GaOF (Pnma) | DFT (r2SCAN) | G-modulus: 39 GPa | Young's modulus: 106 GPa
Ti3Mn2Al3 (Immm) | DFT (r2SCAN) | G-modulus: 66.0 GPa | Young's modulus: 162 GPa | Poisson's ratio σ: 0.22 | density ρ: 4.53 g/cm^3 | bulk modulus (K): 97.0 GPa | universal anisotropy factor A$_{U}$: 2.0
Hf$_{3}$NbO (Pm-3m) | r2SCAN+rVV10 | G-modulus: 84 GPa | Young's modulus: 215 GPa
MnPtO$_{4}$ (P2$_{1}$2$_{1}$2) | r2SCAN+U | G-modulus: 116 GPa | Young's modulus: 298 GPa
KLaS$_{2}$ (potassium lanthanum sulfide) (R-3m) | r2SCAN+rVV10 | G-modulus: 25.8 GPa | Young's modulus: 64.3 GPa | Poisson's ratio σ: 0.25 | density ρ: 3.51 g/cm^3 | bulk modulus (K): 41.5 GPa | universal anisotropy factor A$_{U}$: 0.52
Y$_{4}$MnSe$_{7}$ (Cm) | r2SCAN+rVV10 | G-modulus: 32.0 GPa | Young's modulus: 83.1 GPa | Poisson's ratio σ: 0.30 | density ρ: 5.38 g/cm^3 | bulk modulus (K): 68.2 GPa | universal anisotropy factor A$_{U}$: 0.36
AlPO$_{4}$ (aluminum phosphate) (Cmcm) | DFT (r2SCAN) | G-modulus: 103 GPa | Young's modulus: 247 GPa; vs experiment: AlPO4 (α-quartz type, P3121): shear modulus = 33.02 GPa (298 K, Hill average from single-crystal constants, ultrasonic pulse)
Ca2LaTaO6 (R-3) | DFT (r2SCAN) | G-modulus: 64.0 GPa | Young's modulus: 166 GPa | Poisson's ratio σ: 0.29 | density ρ: 5.70 g/cm^3 | bulk modulus (K): 132 GPa | universal anisotropy factor A$_{U}$: 0.38
SrCaZn$_{2}$ (Amm2) | DFT (r2SCAN) | G-modulus: 12.6 GPa | Young's modulus: 33.1 GPa | Poisson's ratio σ: 0.31 | density ρ: 3.72 g/cm^3 | bulk modulus (K): 28.9 GPa | universal anisotropy factor A$_{U}$: 1.7
Zr$_{4}$Ga$_{2}$S (C2/m) | DFT (r2SCAN) | G-modulus: 57 GPa | Young's modulus: 149 GPa
CuMnCrS$_{4}$ (Imma) | DFT (r2SCAN) | G-modulus: 43.7 GPa | Young's modulus: 113 GPa | Poisson's ratio σ: 0.30 | density ρ: 4.16 g/cm^3 | bulk modulus (K): 92.9 GPa | universal anisotropy factor A$_{U}$: 0.09
A15 Mo$_{3}$Sn (Pm-3n) | DFT (r2SCAN) | G-modulus: 112 GPa | Young's modulus: 288 GPa
Be2SiO4 (R-3) | DFT (r2SCAN) | G-modulus: 104 GPa | Young's modulus: 264 GPa | Poisson's ratio σ: 0.27 | density ρ: 2.97 g/cm^3 | bulk modulus (K): 191 GPa | universal anisotropy factor A$_{U}$: 0.19; vs experiment: shear modulus = 98.9 GPa (isotropic average of measured elastic constants), density = 2.95 g/cm³ (phenakite, single crystal), bulk modulus = 208.6 GPa (phenakite, 298 K)
Pt$_{4}$B (R-3m) | DFT (r2SCAN) | G-modulus: 53.5 GPa | Young's modulus: 150 GPa | Poisson's ratio σ: 0.40 | density ρ: 18.6 g/cm^3 | bulk modulus (K): 243 GPa | universal anisotropy factor A$_{U}$: 2.3
calciolangbeinite (K$_{2}$Ca$_{2}$(SO$_{4}$)$_{3}$) (P2$_{1}$2$_{1}$2$_{1}$) | DFT (r2SCAN) | G-modulus: 20 GPa | Young's modulus: 49 GPa
AuSiAs (R3m) | DFT (r2SCAN) | G-modulus: 34 GPa | Young's modulus: 89 GPa
Mg$_{2}$Ag$_{2}$Zn$_{3}$ (C2/m) | DFT (r2SCAN) | G-modulus: 23.8 GPa | Young's modulus: 64.2 GPa | Poisson's ratio σ: 0.35 | density ρ: 6.31 g/cm^3 | bulk modulus (K): 66.6 GPa | universal anisotropy factor A$_{U}$: 1.4
La$_{2}$Ni$_{3}$RuSn$_{4}$ (P-4m2) | DFT (r2SCAN) | G-modulus: 42.6 GPa | Young's modulus: 113 GPa | Poisson's ratio σ: 0.32 | density ρ: 8.29 g/cm^3 | bulk modulus (K): 107 GPa | universal anisotropy factor A$_{U}$: 0.38
YNiAs2 (P4/nmm) | DFT (r2SCAN) | G-modulus: 45.3 GPa | Young's modulus: 118 GPa | Poisson's ratio σ: 0.30 | density ρ: 6.76 g/cm^3 | bulk modulus (K): 99.9 GPa | universal anisotropy factor A$_{U}$: 0.33
Y$_{2}$MgSe$_{3}$ (I4/mmm) | DFT (r2SCAN) | G-modulus: 46.7 GPa | Young's modulus: 116 GPa | Poisson's ratio σ: 0.25 | density ρ: 5.29 g/cm^3 | bulk modulus (K): 76.3 GPa | universal anisotropy factor A$_{U}$: 0.77
Hf$_{2}$NiSi$_{2}$ (C2/m) | DFT (r2SCAN) | G-modulus: 90 GPa | Young's modulus: 230 GPa
SrMnN2 (P21) | DFT (r2SCAN) | G-modulus: 48 GPa | Young's modulus: 126 GPa
Zr$_{5}$TaRh$_{6}$ (C2/m) | DFT (r2SCAN) | G-modulus: 57.6 GPa | Young's modulus: 156 GPa | Poisson's ratio σ: 0.36 | density ρ: 9.74 g/cm^3 | bulk modulus (K): 181 GPa | universal anisotropy factor A$_{U}$: 0.92
r-boron nitride (R3m) | r2SCAN+rVV10 | G-modulus: 102 GPa | Young's modulus: 248 GPa | Poisson's ratio σ: 0.22 | density ρ: 2.34 g/cm^3 | bulk modulus (K): 35.6 GPa | universal anisotropy factor A$_{U}$: 65; vs experiment: density = 2.25 g/cm³ (rhombohedral), bulk modulus = 33.4 GPa (rhombohedral, energy-dispersive XRD); BN (cubic, F-43m): Poisson's ratio = 0.121 (298 K, isotropic aggregate average from single-crystal elastic constants); BN (hexagonal, P63/mmc): Young's modulus = 33.8 GPa (ceramic, 298 K, hot-pressed, perpendicular to pressing direction); BN (zincblende, F-43m): shear modulus = 410 GPa (ceramic, resonance ultrasound spectroscopy with micromechanics correction)
Zr$_{4}$Pd$_{7}$Ga$_{6}$ (Im-3m) | DFT (r2SCAN) | G-modulus: 70.6 GPa | Young's modulus: 183 GPa | Poisson's ratio σ: 0.30 | density ρ: 8.99 g/cm^3 | bulk modulus (K): 150 GPa | universal anisotropy factor A$_{U}$: 0.20
Ca$_{5}$Ge$_{3}$ (I4/mcm) | DFT (r2SCAN) | G-modulus: 30.6 GPa | Young's modulus: 73.7 GPa | Poisson's ratio σ: 0.20 | density ρ: 3.17 g/cm^3 | bulk modulus (K): 40.7 GPa | universal anisotropy factor A$_{U}$: 0.34; vs experiment: density = 3.16 g/cm³ (Cr5B3 type, single crystal, X-ray density)
BaRh$_{2}$Sb$_{2}$ (Pnma) | r2SCAN+rVV10 | G-modulus: 38 GPa | Young's modulus: 95 GPa
L12 Pt$_{3}$Pb (Pm-3m) | DFT (r2SCAN) | G-modulus: 46.8 GPa | Young's modulus: 130 GPa | Poisson's ratio σ: 0.39 | density ρ: 19.2 g/cm^3 | bulk modulus (K): 192 GPa | universal anisotropy factor A$_{U}$: 0.37
Ra4CoO6 (R-3c) | DFT (r2SCAN) | G-modulus: 35 GPa | Young's modulus: 91 GPa
ScZr$_{3}$N$_{4}$ (Pm-3m) | DFT-PBEsol | G-modulus: 171 GPa | Young's modulus: 421 GPa
Ti2V2Mn (I4/mmm) | DFT (r2SCAN) | G-modulus: 48.6 GPa | Young's modulus: 127 GPa | Poisson's ratio σ: 0.30 | density ρ: 5.70 g/cm^3 | bulk modulus (K): 107 GPa | universal anisotropy factor A$_{U}$: 0.10
Nb$_{3}$GaC (Cmcm) | DFT (r2SCAN) | G-modulus: 98 GPa | Young's modulus: 255 GPa